First-principles data

Task: estimate the PBEsol+DMFT result for orthorhombic InNi₂Te [#57].
Answer: Sommerfeld coefficient 8.120 mJ/(mol K²)

Q: What does r2SCAN give for tetragonal VPtO₄ [#109]?
A: The constant-volume heat capacity at 50 K is 9.6 J/(mol K), the constant-volume heat capacity at 100 K is 34.8 J/(mol K), the constant-volume heat capacity at 200 K is 79.2 J/(mol K), the constant-volume heat capacity at 298 K is 106.2 J/(mol K), the constant-volume heat capacity at 600 K is 135.6 J/(mol K) and the constant-volume heat capacity at 1000 K is 144.6 J/(mol K).

Q: What does PBEsol+DMFT give for tetragonal AlTi₄Mg₃ [#123]?
A: The Sommerfeld coefficient is 21.808 mJ/(mol K²).

Q: What does PBEsol+DMFT give for Ru2CoNi [P-6m2]?
A: The Sommerfeld coefficient is 19.428 mJ/(mol K²).

Task: estimate the r2SCAN result for NiCoAsO6 [P-31c].
Answer: energy above the convex hull 60 meV/atom, cohesive energy per atom 4.37 eV per atom, D(EF) 0.50 per eV per atom, γ_bare 10.71 mJ/(mol K²) and density 5.75 g/cm³

Q: What does r2SCAN give for monoclinic CuLaGe₃ [#10]?
A: The energy above the convex hull is 47 meV/atom, the cohesive energy per atom is 4.39 eV per atom, the D(EF) is 0.22 per eV per atom, the γ_bare is 2.55 mJ/(mol K²) and the density is 6.93 g/cm³.

Q: What does r2SCAN give for Sr2TiAlO6 [Fm-3m]?
A: The lowest zone-center optical phonon frequency (negative if imaginary) is 154.1 cm⁻¹, the average linear thermal expansion coefficient at 300 K is 9.046 ppm/K, the average Grüneisen parameter at 300 K is 1.667, the Cp(300 K) is 202.8 J/(mol K) and the S(298.15 K) is 194.8 J/(mol K).

Task: estimate the r2SCAN+U result for Ag2Ni2AsO6 [C2/m].
Answer: energy above the convex hull 30 meV/atom, D(EF) 0.29 per eV per atom, γ_bare 7.6 mJ/(mol K²) and density 6.30 g/cm³

Q: What does PBEsol+DMFT give for V3Se2 [I4/mmm]?
A: The Sommerfeld coefficient is 11.270 mJ/(mol K²).

Task: estimate the r2SCAN result for orthorhombic Al₄Pd₂ScY [#38].
Answer: energy above the convex hull 10 meV/atom, cohesive energy per atom 4.66 eV per atom, D(EF) 0.43 per eV per atom, γ_bare 8.16 mJ/(mol K²) and density 5.21 g/cm³

Task: estimate the PBEsol+DMFT result for rhombohedral Fe₆ScGe₄ [#166] (remark: not the ground state).
Answer: Sommerfeld coefficient 276.6 mJ/(mol K²)

Task: estimate the PBEsol+DMFT result for B2 GaCo ((111) in-plane biaxial strain of -1.5%).
Answer: Sommerfeld coefficient 3.570 mJ/(mol K²)

Q: What does r2SCAN give for cubic yttrium hexaboride (YB6) [#221]?
A: The lattice vibrational entropy at 50 K is 16.1 J/(mol K), the lattice vibrational entropy at 100 K is 35.0 J/(mol K), the lattice vibrational entropy at 200 K is 67.2 J/(mol K), the lattice vibrational entropy at 298 K is 99.4 J/(mol K), the lattice vibrational entropy at 600 K is 182.7 J/(mol K) and the lattice vibrational entropy at 1000 K is 260.4 J/(mol K).
As measured, Y0.142857B0.857143 (alloy, Pm-3m) has a standard entropy of 13.5 J/(mol K) (300 K, relaxation and adiabatic calorimetry).

Q: What does r2SCAN+rVV10, harmonic give for monoclinic In₂Rb₂As₂O [#12]?
A: The ω_upper/ω_lower of the lowest phonon gap (r2SCAN, 1 if none) is 2.53, the zero-point energy (ZPE) calculated with r2SCAN is 26.6 meV/atom and the vib. entropy (298 K, r2SCAN) is 282.1 J/(mol K).

Q: What does r2SCAN give for PrBi2O4Cl [P4/mmm]?
A: The constant-volume heat capacity at 50 K is 49.6 J/(mol K), the constant-volume heat capacity at 100 K is 96.0 J/(mol K), the constant-volume heat capacity at 200 K is 148.8 J/(mol K), the constant-volume heat capacity at 298 K is 172.0 J/(mol K), the constant-volume heat capacity at 600 K is 192.0 J/(mol K) and the constant-volume heat capacity at 1000 K is 196.8 J/(mol K).

Task: estimate the r2SCAN+rVV10 result for orthorhombic Ba₃Ge₂Bi₂ [#71].
Answer: energy above the convex hull 138 meV/atom, cohesive energy per atom 3.61 eV per atom, D(EF) 0.42 per eV per atom, γ_bare 7.00 mJ/(mol K²), density 6.31 g/cm³ and formation enthalpy with spin-orbit coupling -0.768 eV per atom

Q: What does r2SCAN give for monoclinic K₂Sb₄O₁₁ [#12]?
A: The constant-volume heat capacity at 50 K is 70 J/(mol K), the constant-volume heat capacity at 100 K is 144 J/(mol K), the constant-volume heat capacity at 200 K is 253 J/(mol K), the constant-volume heat capacity at 298 K is 318 J/(mol K), the constant-volume heat capacity at 600 K is 389 J/(mol K) and the constant-volume heat capacity at 1000 K is 411 J/(mol K).

Task: estimate the r2SCAN result for edgarbaileyite (Hg₆Si₂O₇).
Answer: lattice vibrational entropy at 50 K 96 J/(mol K), lattice vibrational entropy at 100 K 200 J/(mol K), lattice vibrational entropy at 200 K 351 J/(mol K), lattice vibrational entropy at 298 K 459 J/(mol K), lattice vibrational entropy at 600 K 684 J/(mol K) and lattice vibrational entropy at 1000 K 866 J/(mol K)

Q: What does PBEsol give for cubic Zr₃YN₄ [#221]?
A: The lowest zone-center optical phonon frequency (negative if imaginary) is 192.4 cm⁻¹, the average linear thermal expansion coefficient at 300 K is 6.672 ppm/K, the average Grüneisen parameter at 300 K is 1.804, the Cp(300 K) is 162.24 J/(mol K) and the S(298.15 K) is 151.68 J/(mol K).

Q: What does r2SCAN give for trigonal SrMg₂P₂O₈ [#147]?
A: The lattice vibrational entropy at 50 K is 22 J/(mol K), the lattice vibrational entropy at 100 K is 70 J/(mol K), the lattice vibrational entropy at 200 K is 160 J/(mol K), the lattice vibrational entropy at 298 K is 237 J/(mol K), the lattice vibrational entropy at 600 K is 412 J/(mol K) and the lattice vibrational entropy at 1000 K is 563 J/(mol K).

Task: estimate the PBEsol result for SrZrO3 [Imma].
Answer: lowest zone-center optical phonon frequency (negative if imaginary) 69.96 cm⁻¹, average linear thermal expansion coefficient at 300 K 7.164 ppm/K, average Grüneisen parameter at 300 K 1.375, Cp(300 K) 103.50 J/(mol K) and S(298.15 K) 118.80 J/(mol K)
As measured, SrZrO3 (Pnma) has a linear thermal expansion coefficient of 9.69 10⁻⁶/K (mean coefficient, undoped, dilatometry) and a heat capacity of 103.4 J/(mol K) (powder, 298.15 K, drop calorimetry). As measured, SrZrO3 (orthorhombic perovskite, Pnma) has a standard entropy of 120 J/(mol K) (powder, 298 K, low-temperature heat capacity calorimetry).

Task: estimate the r2SCAN result for orthorhombic In₃Sc₄Si [#25].
Answer: energy above the convex hull 138 meV/atom, cohesive energy per atom 3.99 eV per atom, D(EF) 0.82 per eV per atom, γ_bare 15.44 mJ/(mol K²) and density 5.05 g/cm³

Q: What does PBEsol+DMFT give for cubic Fe₄ReV [#216]?
A: The Sommerfeld coefficient is 55.908 mJ/(mol K²).

Q: What does r2SCAN give for hexagonal Sn₂AlSc₆ [#189]?
A: The energy above the convex hull is 35 meV/atom, the cohesive energy per atom is 4.35 eV per atom, the D(EF) is 0.50 per eV per atom, the γ_bare is 10.53 mJ/(mol K²), the density is 4.19 g/cm³ and the formation enthalpy with spin-orbit coupling is -0.541 eV per atom.

Task: estimate the r2SCAN result for orthorhombic Ga₂CaBa [#62].
Answer: energy above the convex hull 29 meV/atom, cohesive energy per atom 2.93 eV per atom, D(EF) 0.37 per eV per atom, γ_bare 3.44 mJ/(mol K²) and density 4.10 g/cm³

Q: What does r2SCAN give for tetragonal Ni₃MnSr₂Ge₄ [#115]?
A: The energy above the convex hull is 59 meV/atom, the cohesive energy per atom is 4.09 eV per atom, the D(EF) is 0.50 per eV per atom, the γ_bare is 11.7 mJ/(mol K²) and the density is 6.47 g/cm³.

Q: What does PBEsol+DMFT give for tetragonal VNi₂AgS₄ [#111]?
A: The Sommerfeld coefficient is 67.168 mJ/(mol K²).

Task: estimate the r2SCAN result for cubic ZnNb₆Ta [#200].
Answer: energy above the convex hull 39 meV/atom, cohesive energy per atom 6.01 eV per atom, D(EF) 1.11 per eV per atom, γ_bare 20.96 mJ/(mol K²), density 9.41 g/cm³ and formation enthalpy with spin-orbit coupling -0.012 eV per atom

Q: What does r2SCAN give for MgCoSi3 [Cmmm]?
A: The energy above the convex hull is 138 meV/atom, the cohesive energy per atom is 4.25 eV per atom, the D(EF) is 0.38 per eV per atom, the γ_bare is 4.40 mJ/(mol K²) and the density is 3.68 g/cm³.

Q: What does PET-MAD, harmonic, at constant volume, on a structure that the potential relaxed and DFT didn't give for monoclinic AlCd₄PTe₄ [#4]?
A: The constant-volume heat capacity CV at 298 K (MLIP, harmonic approximation) is 236 J/(mol K).

Task: estimate the r2SCAN result for Nb3Pd2 [I4/mmm].
Answer: energy above the convex hull 24 meV/atom, cohesive energy per atom 5.76 eV per atom, D(EF) 0.79 per eV per atom, γ_bare 9.30 mJ/(mol K²) and density 9.88 g/cm³
When Nb0.6Pd0.4 (alloy, α-Mn type, I-43m) is measured, the density is 10.2 g/cm³. When Nb0.6Pd0.4 (alloy, σ, P42/mnm) is measured, the Sommerfeld coefficient is 2.66 mJ/(mol K²).

Q: What does PBEsol+DMFT give for rhombohedral Cu₃Pt₂Mo₃ [#155]?
A: The Sommerfeld coefficient is 10.624 mJ/(mol K²).